Calculated properties

[Eliashberg theory (on r²SCAN's linear response, with PBEsol's spin-orbit correction)] PtTe (space group R-3m), spin-orbit: if heavy: isotropic Eliashberg Tc = 0.2 K, anisotropic Migdal–Eliashberg critical temperature Tc (r²SCAN, SOC-corrected where applicable) = 0.3 K, λ = 0.42, r2SCAN logarithmically averaged phonon energy ħω_log, with the spin-orbit coupling correction if any = 9.5 meV, electronic heat capacity coefficient calculated with r2SCAN, after any correction for spin-orbit interaction = 3.03 mJ/(mol K²), clean-limit London penetration depth (r2SCAN, with any spin-orbit correction) = 43 nm [lab value: superconducting temperature 0.57 K (by resistivity, susceptibility and heat capacity, on single crystals), Sommerfeld coefficient 3 mJ/(mol K²) (from 0.63 to 2.3 K, from the heat capacity, on a single crystal)]